Computed values

platinum(II) sulfide (space group P42/m), holes / HSE06 + SOC / Seebeck coefficient at 300 K (doping 1e+18 per cm³) 686 μV/K / Seebeck coefficient at 300 K (doping 1e+19 per cm³) 490 μV/K / Seebeck coefficient at 300 K (doping 1e+20 per cm³) 305 μV/K / Seebeck coefficient at 300 K (doping 1e+21 per cm³) 135 μV/K
AsBr6K2Rb (space group R3) / r²SCAN+rVV10 / energy above hull 73 meV/atom / cohesive energy 2.80 eV/atom / density 3.27 g/cm³
rock-salt calcium selenide (space group Fm-3m) / r²SCAN+D3 / bulk modulus 54 GPa [observed: bulk modulus = 51 GPa (equation of state)]
FeGe2LaRu (space group I-4m2) / r²SCAN / field gradient Vzz (Ru) -1.58 ×10²¹ V/m² / field gradient's asymmetry (Ru) 0.26 / quadrupole coupling size (Ru) 17.5 MHz / highest NQR line (Ru) 5.19 MHz / field gradient Vzz (Ge) 8.57 ×10²¹ V/m² / field gradient's asymmetry (Ge) 0.09
BiPt2Te3 (space group P-3m1) / r²SCAN+rVV10 / colour CIELAB (L*) 81 / colour CIELAB (a*) -1 / colour CIELAB (b*) -1 / colour CIELAB (C*) 1
La2GaAl7 (space group P4mm) / SG4 / density of states within about 0.4 eV of the Fermi level 0.448 states/eV per atom
Cu2NiS3 (space group Imm2) / r²SCAN / electrons per atom (filled shells, Cu 3d) 9.5 / band centre from the Fermi level (filled shells, Cu 3d) -2.63 eV / electrons per atom (filled shells, Ni 3d) 8.5 / band centre from the Fermi level (filled shells, Ni 3d) -2.59 eV / electrons per atom (filled shells, S 3p) 4.8 / band centre from the Fermi level (filled shells, S 3p) -3.84 eV
Pd4ScSn2Y (space group R-3m) / r²SCAN / mean Bader charge (Y) 1.73 e / mean Bader charge (Sc) 1.63 e / mean Bader charge (Pd) -0.90 e / mean Bader charge (Sn) 0.11 e
P63/mmc Ti2GaC(0001) on R-3m SmSI(0001) / r²SCAN+rVV10 / shortest distance across 2.71 Å / interface dipole 0.75 eV
Os(0001) on Ni2Si(210) (Co2Si structure) / r²SCAN+rVV10 / work of separation 4.67 J/m² / work of adhesion (at most twice the metal's surface energy) 4.67 J/m² / contact angle 74 degrees / spacing 1.91 Å
Cu2Se5Sr2Zr (space group C2/m) / HSE / calculated least direct gap 0.83 eV
ZrNi3Zn2 (space group P-3m1) / r²SCAN / mean Bader charge (Zr) 1.55 e / mean Bader charge (Ni) -0.57 e / mean Bader charge (Zn) 0.08 e
Pt3S8Zr (space group P-3m1) / rev-vdW-DF2 / volume 19 Å³ per atom
F6MgRbTi (space group Imma) / HSE / calculated band gap 3.3 eV
La2RhTl8 (space group P4/mmm) / r²SCAN / unscreened plasma energy of free electrons 4.20 eV / least unscreened plasma energy over polarisations 3.45 eV / lowest plasmon 10.85 eV / plasmonic quality −ε1/ε2 at 633 nm 0.76 / sunlight absorbed by an opaque piece 30 % / daylight through a 10 nm film 27 %
LiZn(CO3)(OH) (space group Pmn21), vacant Li site / HSE (remark: further charges may be stable) / transition level above valence band (0/-1) 0.75 eV / transition level below conduction band (0/-1) 5.17 eV
WRuPd (space group Cmcm) / r²SCAN / electrons per atom (filled shells, W 5d) 4.8 / band centre from the Fermi level (filled shells, W 5d) -3.00 eV / electrons per atom (filled shells, Ru 4d) 7.2 / band centre from the Fermi level (filled shells, Ru 4d) -2.91 eV / electrons per atom (filled shells, Pd 4d) 9.2 / band centre from the Fermi level (filled shells, Pd 4d) -3.53 eV
O6PbTi2 (space group C2/m) / HSE / calculated band gap 2.2 eV
HfTiMn2Ir2Al2 (space group P-4m2) / r²SCAN / field gradient Vzz (Hf) 3.01 ×10²¹ V/m² / quadrupole coupling size (Hf) 245 MHz / highest NQR line (Hf) 50.0 MHz / field gradient Vzz (Ti) 1.01 ×10²¹ V/m² / field gradient's asymmetry (Ti) 0.17
F5GaSr (space group C2/c) / r²SCAN / volume 16 Å³ per atom
Ag4AuZn3 (space group Pmm2) / r²SCAN / states at the Fermi level 0.25 per eV per atom
CoPt7Si2 (space group I4/mmm) / PBEsol+SOC / net moment 0.3 μB per atom
AgAu6Mg (space group P-6m2), neutral vacant Au site (site 1 of 2), 24-atom cell / HSE / density of states within about 0.4 eV of the Fermi level 0.227 states/eV per atom
AlLaPt (space group P-6m2) / the RPA on formation and cohesion (on r²SCAN's orbitals) / formation energy by the RPA -0.95 eV per atom